compound & space group & case & expt. & method & remark & result \\
\hline
Cu2SnBr6 (copper tin bromide) & C2/m, no. 12 & - & - & HSEsol & - & calculated band gap 1.68 eV \\
WMo3S3Se5 & P3m1, no. 156 & As-on-Se substitution (AsSe) (site 3 of 5), 20% As & - & SCAN & doubtful & net spin moment of the cell 0.455 μB; largest spin moment on one atom 0.204 μB \\
K4BaBi2 & R-3m & - & - & HSE06 & - & calculated least direct gap 0.72 eV \\
AgCuF3 & I4/mcm & - & - & r2SCAN & - & density 6.27 g/cm³; cohesive energy 3.43 eV/atom; states at Fermi level 0.213 per eV per atom \\
Cs2Te (cesium telluride) & Pnma, no. 62 & - & band gap = 3.3 eV & r2SCAN+rVV10 & - & calculated band gap 2.36 eV \\
Cs4BaAs2 (cesium barium arsenide) & C2/c, no. 15 & - & - & PBE & - & density 3.82 g/cm³; energy above competing phases 8 meV/atom; cohesive energy 2.00 eV/atom; states at Fermi level 0.09 per eV per atom \\
GaAs, doped with 10^20.7 cm⁻³ Be, grown at 1000 °C with anion share 0.75 and 10^−1 bar of hydrogen, annealed at 550 °C & - & - & - & VASP (PBEsol with hybrid band edges) & in holes, at the solubility limit & log10 of the doping limit per cm³ 20.33 \\
antifluorite K2Te & - & - & - & rSCAN & doubtful & hole mass (harmonic mean over directions) 8.739 m_e \\
MgBe2Cl6 (magnesium beryllium chloride) & P2_1/c, no. 14 & - & - & HSE06 & - & calculated least direct gap 6.61 eV \\
PbGa2O4 & Ama2 & temperature: 200 & - & r2SCAN & - & share of the heat-carrying phonons' scattering that is by four-phonon collisions at 200 K by the Boltzmann equation in r2SCAN 29 %; free path beyond which half of the heat is carried at 200 K by the Boltzmann equation in r2SCAN 6.0 nm \\
YbNi2P2 (ytterbium nickel phosphide) & I4/mmm, no. 139 & - & - & r2SCAN & - & phonon-limited resistivity at 300 K along the best direction in r2SCAN 7.61 μΩ cm; ratio of the highest to the lowest resistivity by direction in r2SCAN 1.85; phonon-limited resistivity at 77 K by Ziman's formula in r2SCAN 1.42 μΩ cm; rise of the phonon-limited resistivity with temperature at 300 K in r2SCAN 0.382 % per K; Drude lifetime of the electrons at 300 K in r2SCAN 25.3 fs; plasma energy in r2SCAN 4.20 eV \\
Li2GeN2 & I4/mmm, no. 139 & - & - & PBEsol & - & static dielectric constant 6.4 \\
tolbachite (CuCl2) & C2/m, no. 12 & two-dimensional (2D) nanosheet, 2 layers & - & SevenNet-0+D3(BJ) (machine-learned potential) & - & cleavage energy 0.21 J/m² \\
Sb2Se3 & Pnma, no. 62 & - & static permittivity = 110 (298 K, approximate, 10-16.5 GHz) & PBE+D3(BJ) & doubtful & static dielectric constant 85.4 \\
RbBiTi2O6 & Amm2 & - & - & r2SCAN & - & magnetic moment 0.00 μB per atom \\
AgBe2InTe4 (silver beryllium indium telluride) & I-4, no. 82 & - & - & DD-r2SCANH with spin-orbit coupling & - & calculated band gap 1.54 eV \\
β-Lu2Si2O7 & - & +3% biaxial strain in the (001) plane & unstrained Lu2Si2O7 (C2/m): volume = 12.51 Å³/atom (293 K, diffraction) & SevenNet-l3i5 (machine-learned potential) & - & volume 13.0 Å³ per atom \\
GeO2 & Cmmm, no. 65 & - & GeO2 (rutile, P42/mnm): band gap = 4.68 eV & HSE06 & - & calculated band gap 2.61 eV \\
hcp Mg & - & - & volume = 23.79 Å³/atom (diffraction) & RPBE & - & volume 23.6 Å³ per atom \\
HfTaC2 (hafnium tantalum carbide) & R-3m, no. 166 & neutral Ta vacancy defect (VTa), 32-atom cell & - & WC & - & density of states within about 0.4 eV of the Fermi level 0.226 states/eV per atom \\
Sr2MnGaO5 (strontium manganese gallium oxide) & P4/mmm, no. 123 & double counting: following, kelvin: 600 & - & PBEsol+DMFT at 600 K & - & magnetic ions' share of the states at the poorer edge of the gap by DMFT, taken as 0 if there is no gap or a wide band sets it 50 %; mean lasting moment of the Mn atoms by DMFT 3.9 μB \\
intermetallic Fe5Co4Ga & P4/mmm, no. 123 & - & - & r2SCAN & - & volume 11.7 Å³ per atom \\
Hg3RhSe2F5 & Cm & - & - & HSE06 & - & calculated least direct gap 2.66 eV \\
Tl3F7 (thallium fluoride) & C2/c, no. 15 & - & - & r2SCAN+rVV10 & - & density 7.52 g/cm³; cohesive energy 3.33 eV/atom \\